Computed values

| compound | symmetry | case | method | remark | result | experiment |
|---|---|---|---|---|---|---|
| CrB$_{2}$ | R-3m, #166 | (11-20) slab, 7.2 Å thin film | PBEsol+DMFT | - | maximum long-time d-shell magnetic moment in the paramagnetic phase 0.798 μ_B; instantaneous d-shell moment (maximum over sites) 2.070 μ_B; quasiparticle mass renormalisation 1.580 | - |
| AgBS$_{2}$ | I-42d, #122 | - | DFT-PBEsol | - | ε$_{∞}$ (isotropic average) 8.086; polarization-averaged long-wavelength refractive index 2.844 | - |
| VWPt2 | Cmmm, no. 65 | - | DFT-PBEsol | without LO-TO splitting | highest optical phonon frequency at Γ 221 cm-1 | - |
| cubic cadmium selenide (110)/RbHoSe$_{2}$(10-14) | - | - | r2SCAN+rVV10 with HSE06 band edges | 4f levels left out | valence band step from the substrate to the film -0.0515 eV; conduction band step from the substrate to the film -1.23 eV | - |
| wurtzite-derived Mg$_{2}$SbN$_{3}$ | - | - | DFT-r2SCAN | - | B/G ratio 1.93; P-wave velocity V$_{P}$ 6.96 km s⁻¹; S-wave velocity V$_{S}$ 3.85 km s⁻¹; v$_{m}$ 4.29 km s⁻¹; Debye temperature 537 K; κ$_{L}$,min 1.4 W/(m·K) | - |
| NiTi$_{3}$N$_{4}$ | P2$_{1}$/m, #11 | (001) slab | DFT-r2SCAN | - | E$_{surf}$ 1.16 J m-2 | - |
| CaGa$_{2}$MoO$_{6}$ | C2/c, #15 | - | r2SCAN+U | - | per-atom electron population of the occupied O(2p) states 5.0; VBM-referenced center of mass of the occupied O 2p partial DOS -3.65 eV | - |
| Cd$_{4}$Al$_{3}$GaAs$_{4}$O$_{4}$ | P1, #1 | - | DD-r2SCANH+SOC | - | calculated minimum direct energy gap 1.347 eV | - |
| Gd$_{3}$NbO$_{7}$ | P-1, #2 | (102) slab, outermost layer O, subsurface O and O | DFT-r2SCAN | - | sphere-integrated magnetic moment of the topmost gadolinium atoms 6.82 μ_B | - |
| 1T-SnSe2 | P-3m1 | +3% biaxial strain in the (0001) plane | HSE12s | - | calculated energy band gap 1.04 eV | unstrained SnSe2 (1T layered hexagonal (trigonal), P-3m1): band gap 1.0 eV (optical absorption) |
| Hf$_{2}$Sn | I4/mmm, #139 | - | mBEEF | - | heat of formation -0.36 eV atom⁻¹ | - |
| Nb$_{3}$Au$_{2}$ | I4/mmm, #139 | - | DFT-PBEsol | - | heat of formation -0.19 eV atom⁻¹ | - |